When the Ca-Al compound CaAl [Cmcm, no. 63] is calculated with r2SCAN+rVV10, the energy of formation is -0.26 eV per atom.

When the Zr-Cu-In compound Zr2CuIn [P4/mmm, no. 123] is calculated with r²SCAN, the elastic constant (C11) is 155 GPa, the elastic constant (C12) is 75.4 GPa, the elastic constant (C13) is 96.2 GPa, the elastic constant (C33) is 155 GPa, the elastic constant (C44) is 54.8 GPa and the elastic constant (C66) is 46.0 GPa.

We ran r²SCAN on MoAl2SbO8 [Cmmm, no. 65] (remark: not the ground state) and found that its computed band gap is 1.10 eV.

We ran r2SCAN+rVV10 on Pd2B (110)/monoclinic hafnium oxide (11-1) and found that its shortest distance across is 2.19 Å and its interface dipole is 0.242 eV.

When ordered Mg3In0.8Ga0.2 [P4/mmm, no. 123] is calculated with r²SCAN, the bulk modulus is 45 GPa.

When the Co-Pd compound Co2Pd [P-3m1, no. 164] is calculated with r²SCAN, the states at the Fermi level is 0.79 per eV per atom.

When Ge(BF4)2 [C2, no. 5] is calculated with r2SCAN and r2SCAN+rVV10, the static permittivity is 11.7.

We ran r²SCAN on NaCa2AsO [P4/mmm, no. 123] and found that its energy above hull is 50 meV/atom, its cohesive energy is 4.06 eV/atom and its density is 3.33 g/cm³.

We ran PET-OMat-S+D3(BJ) (machine-learned potential) on NaSbTe2 [P4mm, no. 99] (remark: without LO-TO splitting) and found that its top optical phonon is 184 cm⁻¹.

When the (001) surface of Cu2MgSiTeSe3 [Cm] (ending in half a plane of Cu over 2 Se, from the bulk band edges) is calculated with r²SCAN, the surface electron affinity is 3.67 eV.

We ran r²SCAN on the yttrium scandium iridium germanide Y3Sc3IrGe2 [Amm2, no. 38] and found that its elastic constant (C11) is 131 GPa, its elastic constant (C12) is 64.5 GPa, its elastic constant (C13) is 63.7 GPa, its elastic constant (C22) is 141 GPa, its elastic constant (C23) is 45.1 GPa and its elastic constant (C33) is 144 GPa.

We ran HSE06 on Ba3OS2 [P-3m1, no. 164] (uniaxial [1-100] strain of +1.6%) and found that its lowest optical phonon at the zone centre (negative if imaginary) is 20.87 cm⁻¹.

We ran r²SCAN on the (001) facet of weberite-type La3TaO7 (2 O termination above LaTa and, on the other side, La2O3 termination above 2 O) and found that its mean surface energy is 1.19 J/m², its filled surface states above valence top is 0.48 eV and its mean tensile surface stress averaged over directions is -0.1 N/m.

We ran r²SCAN on the titanium aluminum oxide TiAlO3 [Pnma, no. 62] (+3% (001) biaxial strain) and found that its longest distance from Ti to its first shell of neighbours is 2.269 Å and its strain normal to the (001) plane is -1.753 %.

When FeSi [Pm-3m] is calculated with LDA, the mean Fermi velocity is 1.773 10⁵ m/s.

When C15H8F3NO2 [Cc, no. 9] is calculated with r2SCAN+rVV10 shifted to the HSE06 gap, the onset of direct absorption at 1 per μm is 3.91 eV, the computed onset above band gap is 0.04 eV, the onset of direct absorption at 10 per μm is 4.73 eV, the direct absorption at 589 nm is 0.00 per μm and the efficiency of an ideal solar cell 0.5 μm thick by direct absorption is 0.1 %.

When ordered PbZr0.5Ti0.5O3 [R3m, no. 160] is calculated with a fit to the RPA's screening (on r2SCAN's bands), the inverse range of the screening is 1.39 Å⁻¹.

We ran r²SCAN on Ti2CoRhAs2 [Pm] and found that its electrons per atom (filled shells, Ti 3d) is 2.9, its band centre from the valence band top (filled shells, Ti 3d) is -1.98 eV, its electrons per atom (filled shells, Co 3d) is 8.0, its band centre from the valence band top (filled shells, Co 3d) is -1.81 eV, its electrons per atom (filled shells, Rh 4d) is 8.3 and its band centre from the valence band top (filled shells, Rh 4d) is -3.16 eV.

We ran RPBE on ilmenite NiTiO3 [R-3] (remark: without LO-TO splitting) and found that its top optical phonon is 638 cm⁻¹. In the lab, it shows a highest zone-centre phonon of 705 cm⁻¹ (powder, Raman spectroscopy).

When the Ta-Ru-Zn compound Ta4Ru5Zn [P4/mmm, no. 123] is calculated with r²SCAN, the electrons per atom (filled shells, Ta 5d) is 3.8, the band centre from the Fermi level (filled shells, Ta 5d) is -3.79 eV, the electrons per atom (filled shells, Ru 4d) is 7.4, the band centre from the Fermi level (filled shells, Ru 4d) is -3.48 eV, the electrons per atom (filled shells, Zn 3d) is 10 and the band centre from the Fermi level (filled shells, Zn 3d) is -7.49 eV.

When the Co-Pd-Pt compound Co2PdPt5 [I4/mmm, no. 139] (uniaxial [001] strain of +2.4%) is calculated with EAM (force field), the lowest optical phonon at the zone centre (negative if imaginary) is 61.51 cm⁻¹.

We ran HSE06 on the Ti-Ir compound TiIr [Cmmm, no. 65] (+1.5% biaxial (001) strain at constant perpendicular cell length) and found that its computed band gap is 0.00 eV. Experiment gives unstrained TiIr (phase not stated) a band gap of 0 eV (a metal, no gap).

When BaV2O5 [Pmmn] is calculated with r2SCAN+U shifted to the HSE06 gap, the refractive index at long wavelengths is 1.98, the electronic permittivity is 3.92, the refractive index at 589 nm is 2.04, the birefringence at long wavelengths is 0.130, the birefringence at 589 nm is 0.118 and the Abbe number is 23.

When Ba2AsAt [R-3m, no. 166] is calculated with r2SCAN+rVV10, the quadrupole coupling size (As) is 21.5 MHz, the highest NQR line (As) is 10.7 MHz, the field gradient Vzz (At) is 3.10 ×10²¹ V/m² and the field gradient's asymmetry (At) is 0.00.